Computed values

Formula & Space group & System & Functional & V/N [A^3/atom] & experiment \\
\hline
ErCo3Si2 & Imma, orthorhombic & - & r²SCAN & 13.1 & - \\
Gd5Si4 & Pnma, orthorhombic & - & r²SCAN & 24.0 & volume = 23.65 Å³/atom (diffraction) \\
Zr2AgCu & P4/mmm, tetragonal & - & AM05 & 17.6 & - \\
BaOsTeO6 & P312, trigonal & - & r²SCAN & 15.6 & - \\
Ba3LaO4 & C2/m, monoclinic & (001) biaxial strain, ε = -1.5% & GGA-PBEsol & 19.0 & - \\
NbMoN2 & P-3m1, trigonal & - & MACE-MPA-0 (machine-learned potential) & 10.5 & - \\
V2Se5 & P21/m, monoclinic & - & rVV10 & 23.8 & - \\
NaYPuCl6 & P-31c & - & r²SCAN+U & 28.8 & - \\
CsHgBeF6 & C2, monoclinic & - & r²SCAN & 17.7 & - \\
Ir3Au & I4/mmm, tetragonal & - & GGA-PBEsol & 14.7 & - \\
AgAu3ZnGa & P21/m, monoclinic & - & r²SCAN & 16.8 & - \\
Ta3B2 & P4/mbm, tetragonal & (110) biaxial strain, ε = -3% & MACE-MPA-0 (machine-learned potential) & 12.2 & - \\
BaSnI4 & C2/m, monoclinic & - & r²SCAN+rVV10 & 46.0 & - \\
AcS2 & P4/mbm & - & r²SCAN & 25.6 & - \\
Hf4CoNi & I422, tetragonal & - & r²SCAN & 17.9 & - \\
ScGaCO & R-3m, rhombohedral & - & HSE & 11.9 & - \\
C8H5FeNO2S & P21/m, monoclinic & - & r²SCAN+rVV10 & 11.8 & volume = 12.27 Å³/atom (100 K, diffraction) \\
SrYAl4 & I-4m2, tetragonal & - & MS-B86bl & 25.2 & - \\
SrZnGe & P63/mmc, hexagonal & - & r²SCAN & 24.6 & - \\
PdNiSi4 & R-3m, rhombohedral & - & OFR2 & 14.5 & - \\
Mg3MnO4 & Pmmm, orthorhombic & (010) biaxial strain, ε = +1.6% & rigid-ion Morse (force field) & 10.1 & - \\
Mg3Ag4Ga2 & C2/m, monoclinic & - & r²SCAN & 17.9 & - \\
Nb3V3O8 & Pmn21, orthorhombic & - & r²SCAN+U & 11.2 & - \\
AuInI4 & I-4, tetragonal & - & r²SCAN+rVV10 & 38.9 & - \\
Zr2V2C3 & Pm, monoclinic & - & r²SCAN & 12.3 & - \\
LaLuK2F8 & P4/mmm, tetragonal & - & GGA-PBEsol & 15.7 & - \\
Mg6SiO8 & Fm-3m, cubic & - & r²SCAN & 9.6 & - \\
K2PdAs2 & Cmcm & - & r²SCAN & 28.2 & - \\
NiIr2Cu21 & P2/m, monoclinic & - & PET-OMat-S (machine-learned potential) & 12.1 & - \\
Y5Zr3N8 & R-3m, rhombohedral & - & r²SCAN & 13.5 & - \\
Gd(OH)2Cl & Pnma & - & r²SCAN+rVV10 & 11.9 & Gd(OH)2Cl (P21/m): volume = 12.16 Å³/atom (293 K, diffraction) \\
Hf2Ni9Te & P4/mmm & - & r²SCAN & 12.7 & - \\